BaCd3O4 (Cmmm); r2SCAN meta-GGA; formation enthalpy -1.43 eV atom⁻¹
LaSi3As5 (P21); r2SCAN+rVV10; formation enthalpy -0.40 eV atom⁻¹
K3ScNb2O8 (P-3m1); r2SCAN meta-GGA; formation enthalpy -2.82 eV atom⁻¹
Nb2PtSi2 (Immm); HSE06 hybrid DFT; formation enthalpy -0.86 eV atom⁻¹
CdFeNpO6 (P42nm); r2SCAN+U; formation enthalpy -2.10 eV atom⁻¹
LaInHgTe3 (Cmcm); WC; formation enthalpy -0.75 eV atom⁻¹
HfVZrCrN4 (Pmm2); PET-OMat-S (machine-learned potential); formation enthalpy -1.25 eV atom⁻¹
Ca7La2SmLuO9 (Cmmm); r2SCAN0; formation enthalpy -2.83 eV atom⁻¹
Co3Ge2S2 (R-3m); PET-OMat-S (machine-learned potential); formation enthalpy -0.28 eV atom⁻¹
KCaInCl4 (I4mm); r2SCAN+rVV10; formation enthalpy -2.09 eV atom⁻¹
LiBC4O8 (Pnma); r2SCAN meta-GGA; formation enthalpy -1.51 eV atom⁻¹
MnV2O4 (Fd-3m); RPBE; formation enthalpy -1.92 eV atom⁻¹
LaN4 (I41/amd); r2SCAN+rVV10; formation enthalpy -0.50 eV atom⁻¹
MgAuP (P63/mmc); BLYP; formation enthalpy -0.26 eV atom⁻¹
K2ZnTe2 (P-4m2); r2SCAN+rVV10; formation enthalpy -0.93 eV atom⁻¹
Fe7Ru3PdNi3 (P4mm); PET-OMat-S (machine-learned potential); formation enthalpy 0.06 eV atom⁻¹
Ca2CrSbO6 (P21/c); r2SCAN+U; formation enthalpy -2.64 eV atom⁻¹
Cs2RbCdF6 (Fm-3m); r2SCAN meta-GGA; formation enthalpy -2.54 eV atom⁻¹
Mo2N (Pmmn); HSE06 hybrid DFT; formation enthalpy -0.28 eV atom⁻¹ [experiment: Mo2N (I41/amd): formation enthalpy -69.61 kJ/mol (powder, 298 K, combustion calorimetry)]
LuAgSn (P63mc); HSE06 hybrid DFT (remark: doubtful: it includes the strain energy of another functional's geometry); formation enthalpy -0.59 eV atom⁻¹
Pa2O2Cl5 (Cmmm); r2SCAN+rVV10; formation enthalpy -2.77 eV atom⁻¹
Mg3FePd12 (P4/mmm); r2SCAN meta-GGA; formation enthalpy -0.38 eV atom⁻¹
Yb5Rh4Ge10 (P4/mbm); r2SCAN meta-GGA; formation enthalpy -0.75 eV atom⁻¹
AlB2-type MnB2 (P6/mmm); r2SCAN meta-GGA; formation enthalpy -0.34 eV atom⁻¹ [experiment: formation enthalpy -94.14 kJ/mol (298 K)]
Bi2GeSe5 (P-3m1); r2SCAN+rVV10; formation enthalpy -0.23 eV atom⁻¹
IrSbS (P21/c); PET-MAD-S 1.6 (machine-learned potential); formation enthalpy -0.58 eV atom⁻¹
C8H4Br3N (P21/c); r2SCAN+rVV10; formation enthalpy 0.07 eV atom⁻¹
ZrNbAl (P4/nmm); PET-MAD-S 1.6 (machine-learned potential); formation enthalpy -0.32 eV atom⁻¹
SrTa3Au (Pmma); r2SCAN meta-GGA; formation enthalpy -0.28 eV atom⁻¹
K3Ag3Sb2 (R-3m); SCAN (remark: doubtful: it includes the strain energy of another functional's geometry); formation enthalpy -0.40 eV atom⁻¹
ZrMnIr (Imma); PET-OMat-S (machine-learned potential); formation enthalpy -0.62 eV atom⁻¹
Ca5GeP2 (I4/mcm); r2SCAN meta-GGA; formation enthalpy -1.05 eV atom⁻¹